We ran r²SCAN on HfTi₂Pd₉ (P4/mmm, No. 123) and found that its Ti magnetic moment is 0.11 μB.

We ran r²SCAN+rVV10 on RhZrTe₄ (P2/m, No. 10) and found that its magnetic moment is 0.00 μ_B/atom.

When K₂Ca₂IrO₆ (C2/m, No. 12) is calculated with r²SCAN shifted to the HSE06 gap, the calculated E_onset − Eg is 0.03 eV, the lowest photon energy with direct absorption coefficient α_dir ≥ 10 μm⁻¹ is 2.54 eV, the α_direct at λ = 589 nm is 0.00 per μm and the theoretical maximum power conversion efficiency of a 0.5 μm thick solar cell from direct absorption is 9.5 %.

When Nb₂Pd₃Pt₄ (C2/m, No. 12) is calculated with r²SCAN, the minimum Pd–Pt interatomic distance is 2.74 Å, the minimum Nb–Pd interatomic distance is 2.75 Å and the NN Pt–Pt separation is 2.77 Å.

When C₂₀H₂₈N₈Na₂NiO₆ (P1̄, No. 2) is calculated with r²SCAN+rVV10, the calculated energy band gap is 2.99 eV.

We ran r²SCAN on V₅Mn₄Ir (P4/mmm, No. 123) and found that its enthalpy of formation is -0.27 eV atom⁻¹.

We ran DFT-LDA on CdZn₃O₄ (R3̄m, No. 166) and found that its effective mass of electrons is 0.15 m0.

We ran r²SCAN on Mg₁₀Si₃O₁₄F₄ (Pnnm, No. 58) and found that its mean phonon frequency ⟨ω⟩ for Mg atoms is 353 cm^-1, its mean phonon frequency ⟨ω⟩ for Si atoms is 550 cm^-1, its mean phonon frequency ⟨ω⟩ for O atoms is 504 cm^-1 and its mean phonon frequency ⟨ω⟩ for F atoms is 336 cm^-1.

When Nb₃VTe₈ (P6̄m2, No. 187) is calculated with DFT-LDA, the magnetic moment is 0.00 μ_B/atom.

When nickel monoaluminide (NiAl) (R3̄m, No. 166) is calculated with GGA-PBEsol, the density of electronic states g(E) within roughly 0.2 eV on either side of the Fermi level is 0.401 states/eV per atom, the average band velocity magnitude at EF is 6.219 10⁵ m/s, the modulus of rigidity (Hill average) is 67.83 GPa, the E_Hill is 177.9 GPa, the elastic constant C11 is 242.6 GPa and the elastic constant C12 is 108.0 GPa. As measured, NiAl (Pm-3m) has a shear modulus of 71.5 GPa (polycrystal, 295 K) and a Young's modulus of 193 GPa (polycrystal, 295 K).

We ran r²SCAN+rVV10 on KLaGeSe4 (P21) and found that its cell volume per atom is 29.4 A^3/atom.

When Ba₃Mo₂O₇ (I4/mmm, No. 139) is calculated with HSEsol, the maximum on-site magnetic moment is 0.90 μB and the saturation magnetisation μ_0M_s is 0.00 T.

We ran r²SCAN on Ba₂RhSn₂ (C2/m, No. 12) and found that its partial DOS of Ba 5d states at EF per eV and Ba atom is 0.36, its partial DOS of Rh 4d states at EF per eV and Rh atom is 0.56, its partial DOS of Sn 5s states at EF per eV and Sn atom is 0.024 and its partial DOS of Sn 5p states at EF per eV and Sn atom is 0.49.

When rubidium hydrogen sulfate (RbHSO₄) (P2₁/c, No. 14) is calculated with r²SCAN, the wavenumber of the most intense infrared band is 2906 cm^-1, the absolute infrared intensity of the most intense band is 2036 km/mol, the total infrared absorption intensity is 5674 km/mol and the highest longitudinal-optic (LO) polar mode frequency is 3021 cm^-1.

We ran r²SCAN on LaZnSi (P6₃/mmc, No. 194) and found that its cell volume per atom is 22.5 A^3/atom.

When Li₂Ti₂CoIrGe₂ (P4̄m2, No. 115) is calculated with r²SCAN, the ab-plane effective electron mass is 6.2 m0 and the me*[001] is 2.3 m0.

We ran r²SCAN on Pt₂B (Pnnm, No. 58) and found that its worst-axis ρ0λ is 19.4 ×10⁻¹⁶ Ω m².

When β-Al2TiO5 (Cmcm) (+1.2% uniaxial strain along [010]) is calculated with GGA-PBEsol (remark: without LO-TO splitting), the maximum zone-center phonon frequency (no LO-TO splitting) is 859 cm^-1.

When NbRuCu (I4mm, No. 107) is calculated with PET-MAD-S 1.6 (machine-learned potential), the elastic constant C44 is 82.19 GPa and the Poisson's ratio from the Hill-averaged bulk and shear moduli is 0.338.

When V₂RhIr₃ (Cmmm, No. 65) is calculated with r²SCAN, the unsigned on-site spin magnetic moment (V, w/ SOC) is 0.52 μB and the net spin moment μS from a spin-orbit calculation is 0.79 μB per formula unit.

When AgMgIrCl₆ (P3̄1c, No. 163) is calculated with r²SCAN, the mean Bader basin volume V_Bader of Ag is 19.8 Å^3, the mean Bader basin volume V_Bader of Mg is 5.5 Å^3, the mean Bader basin volume V_Bader of Ir is 14.9 Å^3 and the mean Bader basin volume V_Bader of Cl is 26.7 Å^3.

When Sr₆Te₃SeS₂ (C2/m, No. 12) (600 K) is calculated with r²SCAN+rVV10, the 50% quantile of the κL-weighted phonon frequency distribution is 44 cm^-1 and the 90% quantile of the κL-weighted phonon frequency distribution is 97 cm^-1.

When an indium vacancy defect in Y₂ScInS₆ (R3, No. 146) is calculated with r²SCAN with HSE06 band edges (remark: further charges may be stable), the (3+/1+) transition level above the valence band is 0.46 eV, the (3+/1+) transition level below the conduction band is 2.19 eV, the (1+/1-) transition level above the valence band is 1.13 eV, the (1+/1-) transition level below the conduction band is 1.52 eV, the (1-/3-) transition level above the valence band is 1.27 eV and the (1-/3-) transition level below the conduction band is 1.38 eV.

When Pb2Sb2STe4 (R3m) is calculated with HSE, the calculated energy band gap is 0.43 eV.

We ran r²SCAN on NaLi₂AsS₄ (I4̄2m, No. 121) and found that its magnitude of CQ(Li) is 0.119 MHz, its Li NQR frequency ν_NQR (highest line) is 0.060 MHz, its zz component of the As electric-field-gradient tensor in its principal axis system is 0.36 ×10²¹ V/m², its ηQ(As) is 0.00, its magnitude of CQ(As) is 2.69 MHz and its As NQR frequency ν_NQR (highest line) is 1.34 MHz.

We ran r²SCAN on lithium pyroarsenate (Li₄As₂O₇) (P1̄, No. 2) and found that its C45 is -1.1 GPa, its C46 is -1.0 GPa and its C56 is 1.9 GPa.

We ran r²SCAN on B-type scandium oxide and found that its constant-volume specific heat capacity at 298 K is 0.686 J g⁻¹ K⁻¹.

We ran r²SCAN on a neutral fluorine vacancy defect in Cu₂(PO₄)F (C2/c, No. 15) (F-rich limit) and found that its E_f (unrelaxed) is 3.49 eV.

We ran r²SCAN on CaRuO₄ (Pbcn, No. 60) and found that its Pugh's ratio B/G is 3.89, its longitudinal sound velocity vL is 5.16 km/s, its transverse wave speed cT is 2.26 km/s, its average sound speed v_avg is 2.55 km/s, its Debye temp. is 322 K and its glass limit of κ_lat is 0.97 W/(m·K).

When chromium tantalate (CrTaO₄) (Cmmm, No. 65) is calculated with r²SCAN+U, the energy above hull (E_hull) is 24 meV per atom, the mass density is 7.57 g cm⁻³ and the E_form (SOC) is -2.848 eV atom⁻¹.

We ran PBE0 on GeI₃ (R3̄, No. 148) (at a pressure of 8 GPa) and found that its calculated energy band gap is 2.72 eV.

When Be on Ga's site in wurtzite GaN (P63mc) is calculated with HSE (remark: shallow levels aren't counted), the max. stable charge state is 0 e and the minimum stable defect charge q is -1 e.